Computed values

Calculations on Ba₂RuAlO₆ (Fm3̄m, no. 225) (sheared by +3% between the [110] and [001] axes) with HSE12 (remark: not the ground state) yield a softest optical mode frequency at q = 0 (negative if unstable) of 138.2 cm⁻¹.
With r²SCAN, we obtain for CeMn2GeN (Cmcm) a volume magnetization μ_0M of 0.14 T and a spin polarization at E_F of 85 %.
With HSE, we obtain for interfacial H interstitial, MoSi₂(001) on Si(110) (1.59×10¹⁴ atoms/cm²) (remark: an idealized interface; the same calculation in r2SCAN failed its lab check) a Δφ_Bn, doped minus clean interface of -0.04 eV.
Calculations on Sc₅Ga₃ (P6₃/mcm, no. 193) with r2SCAN0 yield a formation energy per atom of -0.6 eV per atom. In the lab, it shows a formation enthalpy of -475.2 kJ/mol (powder, 298 K, direct synthesis calorimetry).
Calculations on NiCu₂Al (F4̄3m, no. 216) (lattice fixed to that of PtCu₂Al) with SevenNet-0 (machine-learned potential) yield a softest optical mode frequency at q = 0 (negative if unstable) of 116.2 cm⁻¹.
With r²SCAN, we obtain for Ta₂NbRh₃ (Pmma, no. 51) a Re(ε) at 633 nm of -2.6 and an imaginary dielectric function ε_2(633 nm) of 26.
Calculations on K on Ba's site in Ba3(VO)2(PO4)4 (P-1) (site 2i at 0.42 0.79 0.41, in equilibrium with the phases into which the crystal would decompose) with r2SCAN with HSE06 band edges (remark: further charges may be stable) yield a defect formation energy ΔH_D,q (q = 0, E_F = E_V) of 1.43 eV and a defect formation energy ΔH_D,q (q = -1, E_F = E_V) of 2.61 eV.
Calculations on half-Heusler ScPtSb with TM yield a formation energy per atom of -1.1 eV per atom.
Calculations on CuAu-type In₀.₅Ga₀.₅As with the study of doping limits (r2SCAN, against HSE06's band edges) yield an n-type doping limit (E_CBM − E_F) of -0.91 eV, a p-type Fermi level limit above E_v of -0.66 eV and a doping limit (lesser of n-type and p-type) of -0.91 eV.
With r²SCAN, we obtain for Ba₂Pd₃Zn (Pmm2, no. 25) a stiffness coefficient c11 of 64.5 GPa, a stiffness coefficient c12 of 32.1 GPa, a stiffness coefficient c13 of 33.0 GPa, a stiffness coefficient c22 of 92.6 GPa, a stiffness coefficient c23 of 58.8 GPa and a stiffness coefficient c33 of 93.3 GPa.
Calculations on Sc₂Al₂Ge₂C (I4/mmm, no. 139) with r²SCAN yield a Sc 3d PDOS at E_F (states/eV/Sc atom) of 0.14, an Al 3p PDOS at E_F (states/eV/Al atom) of 0.019, a Ge 4s PDOS at E_F (states/eV/Ge atom) of 0.003, a Ge 4p PDOS at E_F (states/eV/Ge atom) of 0.12 and a C 2p PDOS at E_F (states/eV/C atom) of 0.048.
With PET-OMat-S (machine-learned potential), we obtain for W₃Si₂ (P4/mbm, no. 127) a stiffness matrix element C44 of 128.4 GPa, a ν (Hill average) of 0.362, a speed of sound (longitudinal, polycrystalline) of 4.858 km/s, an isotropic aggregate V_S of 2.260 km/s and a θ_D from elastic constants of 310.2 K.